Computed values

- ScNiF6 (R-3): r2SCAN+U shear modulus of elasticity 33.9 GPa, Young's modulus 69.1 GPa, negative ratio of transverse to axial strain 0.02, mass per unit volume 3.48 g/cc, incompressibility K 18.5 GPa, Ranganathan–Ostoja-Starzewski anisotropy index 4.0
- Ga6Fe6Sc (Immm): DFT (r2SCAN) shear modulus of elasticity 73 GPa, Young's modulus 185 GPa
- MnTa (Pm-3m): DFT (r2SCAN) shear modulus of elasticity 129 GPa, Young's modulus 332 GPa, negative ratio of transverse to axial strain 0.28, mass per unit volume 13.9 g/cc, incompressibility K 254 GPa, Ranganathan–Ostoja-Starzewski anisotropy index 0.49
- Au3Ba2As (Fmmm): DFT (r2SCAN) shear modulus of elasticity 20.0 GPa, Young's modulus 53.3 GPa, negative ratio of transverse to axial strain 0.33, mass per unit volume 9.26 g/cc, incompressibility K 51.8 GPa, Ranganathan–Ostoja-Starzewski anisotropy index 0.30
- Al2TeS2 (I41md): DFT (r2SCAN) shear modulus of elasticity 23 GPa, Young's modulus 55 GPa
- AlHfCo2 (Fm-3m): DFT (r2SCAN) shear modulus of elasticity 108 GPa, Young's modulus 265 GPa, negative ratio of transverse to axial strain 0.23, mass per unit volume 9.80 g/cc, incompressibility K 162 GPa, Ranganathan–Ostoja-Starzewski anisotropy index 0.07
- high-pressure orthorhombic FeP4: DFT (r2SCAN) shear modulus of elasticity 131 GPa, Young's modulus 303 GPa, negative ratio of transverse to axial strain 0.16, mass per unit volume 4.24 g/cc, incompressibility K 146 GPa, Ranganathan–Ostoja-Starzewski anisotropy index 0.47; vs experimental value: density 4.22 g/cm³ (orthorhombic high-pressure (p), 298 K, X-ray density)
- CuPS (Pbcn): DFT (r2SCAN) shear modulus of elasticity 45 GPa, Young's modulus 116 GPa
- Fe2KAs2 (I4/mmm): DFT (r2SCAN) shear modulus of elasticity 22.9 GPa, Young's modulus 56.8 GPa, negative ratio of transverse to axial strain 0.24, mass per unit volume 4.62 g/cc, incompressibility K 35.5 GPa, Ranganathan–Ostoja-Starzewski anisotropy index 0.44; vs experimental value: bulk modulus 40 GPa (tetragonal ThCr2Si2-type, powder, 300 K, high-pressure synchrotron XRD)
- Ti2Se9 (P-1): r2SCAN+rVV10 shear modulus of elasticity 10.4 GPa, Young's modulus 26.3 GPa, negative ratio of transverse to axial strain 0.27, mass per unit volume 4.74 g/cc, incompressibility K 15.8 GPa, Ranganathan–Ostoja-Starzewski anisotropy index 2.1
- Al4Ga3ZnSr2 (P-4m2): DFT (r2SCAN) shear modulus of elasticity 35.0 GPa, Young's modulus 88.0 GPa, negative ratio of transverse to axial strain 0.26, mass per unit volume 4.42 g/cc, incompressibility K 60.1 GPa, Ranganathan–Ostoja-Starzewski anisotropy index 0.15
- ZnPt2ScLa (I-4m2): DFT (r2SCAN) shear modulus of elasticity 17.6 GPa, Young's modulus 50.1 GPa, negative ratio of transverse to axial strain 0.42, mass per unit volume 10.2 g/cc, incompressibility K 108 GPa, Ranganathan–Ostoja-Starzewski anisotropy index 2.1
- Sc3SiB6 (Pmma): DFT-PBEsol shear modulus of elasticity 154 GPa, Young's modulus 359 GPa
- Rb3BAs2 (C2/c): r2SCAN+rVV10 shear modulus of elasticity 8.4 GPa, Young's modulus 21.8 GPa, negative ratio of transverse to axial strain 0.30, mass per unit volume 3.41 g/cc, incompressibility K 18.2 GPa, Ranganathan–Ostoja-Starzewski anisotropy index 0.76; vs experimental value: density 3.334 g/cm³ (monoclinic, single crystal, X-ray density)
- langasite-type TaAl3Sr3Si2O14: DFT (r2SCAN) shear modulus of elasticity 57.2 GPa, Young's modulus 146 GPa, negative ratio of transverse to axial strain 0.28, mass per unit volume 4.55 g/cc, incompressibility K 108 GPa, Ranganathan–Ostoja-Starzewski anisotropy index 0.12
- GaPdSr2N (P21/m): DFT (r2SCAN) shear modulus of elasticity 17.3 GPa, Young's modulus 46.4 GPa, negative ratio of transverse to axial strain 0.34, mass per unit volume 5.28 g/cc, incompressibility K 47.3 GPa, Ranganathan–Ostoja-Starzewski anisotropy index 0.93